Calculated properties

Conduction electrons in tungstia in Cmcm was studied in HSE06+SOC, where its maximum PF/τ at room temperature with a Seebeck coefficient of at least 100 μV/K in magnitude equals 17 ×10¹⁰ W/(m K² s).
silicon(IV) selenide in I-42d was studied in DFT-HSE06, where its calculated band gap E_g equals 3.42 eV. In experiments on SiSe2 (phase not stated), the band gap is 2.4 eV.
Ba1 In2 Pd1 in Cmcm was studied in DFT-r2SCAN, where its ε″ (interband, 0.5 eV) equals 59, its ε″ (interband, 0.75 eV) equals 39, its ε″ (interband, 1 eV) equals 33, its ε″ (interband, 1.25 eV) equals 25, its ε″ (interband, 1.5 eV) equals 17 and its ε″ (interband, 2 eV) equals 13.
Within r²SCAN+SOC, C₁₄H₈Br₂ in C2/c is found to have a valence-band spin splitting of 0.00 meV, a spin-splitting parameter α of the valence band of 0.00 eV Å, a conduction-electron spin splitting of 0.00 meV and a spin-splitting strength α in the conduction band of 0.00 eV Å.
Within DFT-r2SCAN, the (001) surface of CaPtGe in P21/c (13.9 Å film) is found to have an average nearest-neighbor distance ⟨d_NN⟩ of 2.586 Å, a slab thickness between the outermost nuclei of 12.74 Å and a shortest nearest-neighbor distance of 2.377 Å.
ThUO4 in R-3m was studied in r²SCAN+U, where its electron density-of-states effective mass equals 11 m_0, its effective density of states for electrons at room temperature equals 9.6e+20 per cm³, its energy distance to the next-lowest conduction band with the same spin orientation equals 0.44 eV, its separation between the spin-up and spin-down conduction band minima equals 0.78 eV, its effective mass of holes equals 5.7 m_0 and its m_h* (DOS) equals 8.3 m_0.
Within HSE06, as a correction to r²SCAN+rVV10, indium monophosphide (110) is found to have a surface HSE06 ionization potential of 5.56 eV and a depth of the HSE06 conduction band minimum below the vacuum level of 3.96 eV. In the lab, it shows a surface ionisation energy of 5.69 eV ((110) face, photothreshold) and a surface electron affinity of 4.38 eV (single crystal, (110) face, photoelectric threshold minus gap).
Al5 V4 in I4/mmm was studied in BEEF-vdW, where its mean density of states in a window of roughly ±0.4 eV centred on E_F equals 0.737 states/eV per atom.
B1 O6 Sc3 in Cmc2₁ was studied in DFT-r2SCAN, where its peak center of the strongest Raman line equals 492 1/cm, its area % of the strongest Raman peak equals 10, its Raman efficiency (strongest line) equals 35 ×10⁻⁹ per cm per sr, its combined scattering efficiency of all Raman-active modes equals 350 ×10⁻⁹ per cm per sr and its mean optical dielectric constant equals 4.25.
Within r²SCAN+U, ilmenite-type NiMnO3 in R-3 (remark: without LO-TO splitting) is found to have a maximum zone-center phonon frequency (no LO-TO splitting) of 677 1/cm.
The (111) surface of Ni4TiGeO8 in F-43m (ending in half a plane of Ni over 4 O and Ti, from the bulk band edges) was studied in DFT-HSE06, where its E_vac − E_CBM equals 1.40 eV.
Within DFT-HSE06, V substituting for Ti in Hf2ZrTiO8 in P-42m (1 in 4) is found to have a unit cell dimension a of 5.053 Å, a cell parameter along the c axis of 5.039 Å, a mean distance between the dopant and its 4 nearest neighbours of 1.820 Å and a lattice volume change on a per-atom basis of -0.095 %.
The B_Sr–Sr_B double antisite in strontium boride in Pm-3m (charge: 0) was studied in DFT-r2SCAN (remark: ends as another defect, in which an exchanged atom lies far from the site that it was given), where its site-exchange energy for two neighboring atoms equals 14.53 eV.
Within DFT-r2SCAN, La1 Rh4 Sn3 Sr2 in P-4m2 is found to have an ε″ (interband, 3 eV) of 11 and an ε″ (interband, 5 eV) of 5.8.
Within DFT-r2SCAN, a neutral W-site vacancy (VW) in N6 W5 in P6₃/mcm (Wyckoff position 4d (1/3, 2/3, 0), W-rich conditions) is found to have an E_f of 0.74 eV.
Mn1 Rh2 Se4 in Fd-3m was studied in DFT-r2SCAN, where its E_above_hull equals 0.0 meV/atom, its E_coh equals 4.10 eV per atom and its calculated density equals 6.59 g/cm³.
Within r²SCAN+rVV10, C1 Mn1 Sr1 in P4/nmm is found to have an incompressibility of 69 GPa.
C₁₈H₄I₄N₄S₄ in P-1 was studied in PET-OMat-S+D3(BJ) (machine-learned potential), where its lowest zone-center optical phonon frequency (negative if imaginary) equals 37.57 1/cm.
Within DFT-r2SCAN, BaMg5Ge2 in Immm is found to have an occupation n_5p per Ba atom of 6.0, a barycentre of the filled part of the Ba 5p band referenced to the Fermi energy of -14.15 eV, an occupation n_4s per Ge atom of 1.8, a barycentre of the filled part of the Ge 4s band referenced to the Fermi energy of -8.66 eV, an occupation n_4p per Ge atom of 4.5 and a barycentre of the filled part of the Ge 4p band referenced to the Fermi energy of -2.58 eV.
Within DFT-r2SCAN, La2PdAl in R3m is found to have an occupation n_3p per Al atom of 2.1 and a barycentre of the filled part of the Al 3p band referenced to the Fermi energy of -1.87 eV.
Within r²SCAN+rVV10, a cubic CoAl(110)/cubic K₃OI(110) stack (remark: this method failed a lab check: work of separation) is found to have a work of separation of 0.503 J/m2.
Ta2Nb5Ir in I4/mmm was studied in DFT-r2SCAN, where its V/N equals 17.4 A^3/atom.
Within TASK, Mg3Zn3S4Te2 in P3m1 is found to have a hole eff. mass (directional harmonic avg.) of 0.490 m_0.
Within DFT-HSE06, substitutional Ag (AgFe) in austenite (elemental iron) (1 out of 27) is found to have an energy of substitution of 1.02 eV.
Ca5Ge2As6 in Pbam was studied in r²SCAN+SOC, where its valence-band spin splitting equals 0.00 meV, its spin-splitting parameter α of the valence band equals 0.00 eV Å, its conduction-electron spin splitting equals 0.00 meV and its spin-splitting strength α in the conduction band equals 0.00 eV Å.
Electrons in SrLaAgTe2S in Cmcm was studied in r²SCAN+SOC, where its S at carrier concentration 1e+18 cm⁻³ and T = 300 K equals -440 μV K⁻¹, its S at carrier concentration 1e+19 cm⁻³ and T = 300 K equals -247 μV K⁻¹, its S at carrier concentration 1e+20 cm⁻³ and T = 300 K equals -89 μV K⁻¹ and its S at carrier concentration 1e+21 cm⁻³ and T = 300 K equals -27 μV K⁻¹.
P8 Ru7 Sr4 in P4₂/mmc was studied in SCAN, where its calculated band gap E_g equals 0.00 eV.
Within mBJ, trigonal elemental selenium (+3% shear deformation between [11-20] and [0001]) (remark: doubtful: the result may owe much to the strain of another method's geometry) is found to have a calculated minimum vertical band gap of 1.964 eV. In the lab, unstrained Se (P3221) shows a smallest direct gap of 1.95 eV (at an unstated temperature).
Cr3Si on Si(111), with segregated Pd was studied in r²SCAN with HSE06 band edges (remark: this method failed its lab check), where its electron barrier height equals 0.48 eV and its hole barrier height equals 0.64 eV.
Within DFT-r2SCAN, Heusler Cu₂MnSn is found to have a net spin moment of 1.03 Bohr magnetons per atom. When it is measured, the saturation moment per atom is 1.02 μB.
Within DFT-r2SCAN, B on C's site next to interstitial C in 4H-SiC in P63mc (remark: B_C–C_i(+2) has rearranged away from the named sites; B_C–C_i(+1) has rearranged away from the named sites) is found to have an ε(2+/+) − E_v of 1.10 eV.
Fe2 Hf1 Sn1 in Fm-3m was studied in DFT-r2SCAN, where its single-crystal elastic constant C11 equals 206 GPa, its single-crystal elastic constant C12 equals 92.6 GPa and its single-crystal elastic constant C44 equals 93.0 GPa.